Computed values

Formula; Space group; Functional; Result; experimental value
MnWO4; C2/c; HSE; "theoretical minimum direct band gap 3.34 eV; theoretical band gap with SOC 3.24 eV"; -
Cu2MgSiS4; I-42m; r2SCAN+rVV10; theoretical minimum direct band gap 2.14 eV; Cu2MgSiS4 (Pmn21): band gap 3.2 eV (powder, UV/Vis/NIR diffuse reflectance)